Simulation summary

[r²SCAN] orthorhombic Rb2UF8 [Imm2, #44]: volume = 18 Å³/atom
[r²SCAN] tetragonal Mn4MoN5 [I4/m, #87]: volume = 9 Å³/atom
[r²SCAN] orthorhombic Zn3SeS2 [Imm2, #44]: volume = 21 Å³/atom
[r2SCAN+U] Fe1.5Ga0.5O3 [R-3c], random alloy: volume = 10 Å³/atom
[r²SCAN] cubic Nb3CuN [Pm-3m, #221]: volume = 15 Å³/atom
[r²SCAN] trigonal Hf6C [P-31m, #162]: volume = 20 Å³/atom
[r2SCAN+U] monoclinic Li2CrVO4 [P2/m, #10]: volume = 9 Å³/atom
[PBEsol] hexagonal LaPtSn [P-6m2, #187]: volume = 24 Å³/atom; vs experiment: LaPtSn (Pnma): volume 23.63 Å³/atom (diffraction)
[r²SCAN] monoclinic TlV3O8 [P2_1/m, #11]: volume = 14 Å³/atom; vs experiment: volume 13.55 Å³/atom (diffraction)
[r²SCAN] MoTiAl2 [P4/mmm]: volume = 15 Å³/atom
[r²SCAN] orthorhombic Mg2RuIrP2 [Ibam, #72]: volume = 16 Å³/atom
[PBEsol] tetragonal ordered Mg0.5Hg0.5SnP2 [I-4, #82]: volume = 25 Å³/atom
[r2SCAN+D3(BJ)] WTeCl4 [P-1]: volume = 28 Å³/atom
[r²SCAN] YbCmO4 [R-3m]: volume = 13 Å³/atom
[r2SCAN+rVV10] triclinic MoSe4Br [P-1, #2]: volume = 25 Å³/atom
[r²SCAN] orthorhombic Ti3ON [Imm2, #44], non-spin-polarized: volume = 11 Å³/atom